Si5C3Ge2 (P3m1)
functional: GGA-PBEsol
average DOS within approximately ±0.2 eV of the Fermi level: 0.294 states/eV per atom

NbTa$_{2}$N$_{3}$ (Amm2)
functional: optB88-vdW
average DOS within approximately ±0.4 eV of the Fermi level: 0.102 states/eV per atom

PdSe$_{2}$Br$_{6}$ (P$\bar{1}$)
functional: rVV10
volume: 30.6 Å³ per atom

Fe$_{2}$Cs$_{7}$O$_{8}$ (P2$_{1}$/c)
functional: r2SCAN+U
pressure coefficient of the band gap dE_g/dP: -9.4 meV/GPa
calculated hydrostatic deformation potential of the gap (dE_g/dlnV): 0.24 eV
calculated logarithmic volume derivative of the minimum direct bandgap: 0.24 eV
relative change in magnetic moment per unit volumetric strain, (dM/M)/(dV/V): 0.09
bulk modulus B: 25.9 GPa

YFe2Al9 (I41/amd)
functional: r²SCAN
EFG V$_{zz}$ (Y): -3.99 ×10²¹ V/m²
asymmetry parameter of the electric field gradient at Y: 0.08
EFG V$_{zz}$ (Fe): 5.24 ×10²¹ V/m²
asymmetry parameter of the electric field gradient at Fe: 0.30

Al(111) on top of SrF$_{2}$(110)
functional: r2SCAN+rVV10
vertical distance across the interface: 2.56 Å

Pt$_{2}$MoGe$_{2}$Si (Pmc2$_{1}$)
functional: r²SCAN
remark: metallic, and in good metals electrons carry most of the heat
bulk-to-shear modulus ratio: 2.16
P-wave velocity V$_{P}$: 5.08 km/s
shear wave velocity: 2.72 km/s
mean sound velocity v$_{m}$: 3.04 km/s
Debye temperature: 362 K
minimum lattice thermal conductivity κ$_{min}$: 0.94 W m-1 K-1

SnTi$_{2}$ (Cmcm)
functional: r²SCAN
DOS at E$_{F}$ with SOC: 0.68 per eV per atom

RhPtCuS$_{4}$ (Imma), T = 600 K
functional: r²SCAN
third-order anharmonic force in classically sampled thermal configurations as a percent of the harmonic force: 20
four-phonon percentage of the total scattering rate of heat-carrying phonons: 17
coherence contribution to lattice thermal conductivity in percent: 3

Bi$_{6}$MgO$_{16}$S$_{2}$ (C2), $\mathrm{v_{O}}$, 2b site (0, 0.28, 0.5), under growth conditions most favorable to the defect
functional: r2SCAN with HSE06 band edges
remark: further charges may be stable
E$_{form}$ (E$_{F}$ at midgap): 0.64 eV

CoMg$_{2}$O$_{4}$ (Fd$\bar{3}$m)
functional: HSE
calculated band gap: 2.58 eV

GaMgLa$_{6}$ (I4/mmm)
functional: r²SCAN
abs(C$_{Q}$) for Ga: 6.77 MHz
highest ν$_{NQR}$(Ga): 3.38 MHz

Hf$_{5}$Sc$_{5}$Ge$_{6}$ (Amm2)
functional: r²SCAN
width of the spectral range with hyperbolic behavior: 0.00 eV
chroma: 3
CIELAB lightness: 76
colour coordinate a*: -3
CIELAB yellow-blue coordinate b*: 1
minimum plasma frequency over polarization directions: 1.77 eV

NiFe$_{3}$Hf$_{4}$ (Pmmm)
functional: r2SCAN + SOC
orbital moment μ$_{L}$ of Ni for spins parallel to the c axis: 0.043 Bohr magnetons
Ni orbital moment for magnetization along the b axis: 0.039 Bohr magnetons

Sc$_{3}$YO$_{6}$ (Ia$\bar{3}$), $\mathrm{H_{i}}$
functional: HSE
charge-state transition level (+1/-1) referenced to the VBM: 3.59 eV
charge-state transition level (+1/-1) under the CBM: 1.83 eV

double perovskite CaBa$_{2}$TeO$_{6}$
functional: a hybrid's calculation of manganese's light (HSE06 ΔSCF on r2SCAN+U's structure, scaled to measurement)
Mn²⁺ emission energy: 2.352 eV

SnCsI$_{2}$Br perovskite (P4/mmm)
functional: r2SCAN+rVV10
convex hull distance ΔE$_{hull}$: 25 meV/atom
atomization energy per atom: 2.87 eV atom⁻¹
density: 4.43 g cm⁻³
energy of formation including the spin-orbit interaction: -1.127 eV atom⁻¹

BaRu4Ge4 (I4/m)
functional: r²SCAN
plasma frequency ω$_{p}$: 3.40 eV
rms electron group velocity at E$_{F}$: 5.15 ×10⁵ m/s
resistivity–mean free path product (ρλ): 23.3 ×10⁻¹⁶ Ω m²
minimum plasma energy ħω_p: 3.34 eV
plasma frequency along the direction where it is highest: 3.51 eV
product of resistivity and electron mean free path along the most favourable axis: 21.4 ×10⁻¹⁶ Ω m²

Ir$_{2}$Ti$_{2}$SiGe (P$\bar{6}$m2)
functional: r2SCAN+SOC
volume: 14.6 Å³ per atom

TlMgLi (P6$_{3}$/mmc)
functional: r²SCAN
Im ε$_{inter}$ at ħω = 3 eV: 8.4
Im ε$_{inter}$ at ħω = 5 eV: 2.3

Cr$_{2}$MoV$_{2}$ (R$\bar{3}$m)
functional: r²SCAN
Im ε$_{inter}$ at ħω = 3 eV: 27
Im ε$_{inter}$ at ħω = 5 eV: 12

PbGa4O8 (C2/m)
functional: HSE
enthalpy of formation: -1.66 eV atom⁻¹

Ca$_{10}$AgO$_{26}$P$_{6}$ (P$\bar{3}$)
functional: r²SCAN
maximum on-site magnetic moment: 0.24 Bohr magnetons
magnetic polarization J: 0.00 T
energy gain of the FM state over the most stable alternative spin configuration: -6 meV per magnetic atom

NdMoO4Cl (Pbam)
functional: r2SCAN shifted to the HSE06 gap
remark: 4f levels left out
E$_{onset}$ (direct absorption, α = 1/μm): 4.49 eV
calculated excess of the optical onset over the energy gap: 0.69 eV
E$_{onset}$ (direct absorption, α = 10/μm): 5.20 eV
α$_{direct}$ at λ = 589 nm: 0.00 per μm
maximum theoretical PV efficiency for a 0.5-micrometer-thick absorber (direct absorption only): 0.0 %

Ba8Al10O5(BO3)12 (P-1), F on O's site, site 2i at 0.06 0.29 0.87
functional: r2SCAN with HSE06 band edges
charge-state transition level (+1/-1) referenced to the VBM: 4.69 eV
charge-state transition level (+1/-1) under the CBM: 1.56 eV

F-43m InSb(110) on Fd-3m Si(110), fit 3
functional: r2SCAN+rVV10 with HSE06 band edges
ΔE$_{v}$ (InSb relative to Si): 0.279 eV
ΔE$_{c}$ (InSb relative to Si): -0.748 eV
experiment: the interface of Si with InSb: valence band offset = 0 eV (in size, (110) face, amorphous Si overlayer, photoemission), conduction band offset = 0.94 eV (Si's edge is the higher, (110) face, amorphous Si on InSb(110), photoemission)

Pb$_{5}$VNb$_{2}$Te$_{2}$ (P4/mmm)
functional: r2SCAN+rVV10
remark: the magnetic order is undecided
maximum on-site magnetic moment: 0.22 Bohr magnetons
magnetic polarization J: 0.01 T
abs((N_↑ − N_↓)/(N_↑ + N_↓)) at E$_{F}$: 0.00 %
energy gain of the FM state over the most stable alternative spin configuration: 0.0 meV per magnetic atom

VLiH$_{4}$P$_{4}$O$_{14}$ (P$\bar{1}$)
functional: r2SCAN+U+rVV10
abs(C$_{Q}$) for V: 7.55 MHz
highest ν$_{NQR}$(V): 1.59 MHz

AlInS$_{3}$ (R3c)
functional: GGA-PBEsol
volume: 19.2 Å³ per atom

TaMoW6 (P4/mmm)
functional: MACE-MPA-0 (machine-learned potential)
B$_{0}$: 350 GPa

AlMn$_{3}$Mo$_{2}$ (Cmmm)
functional: PET-OMat-S (machine-learned potential)
volume: 12.9 Å³ per atom

C$_{10}$H$_{8}$N$_{2}$O$_{4}$ (C2/c)
functional: r2SCAN+rVV10
electron effective mass: 15.00 m_0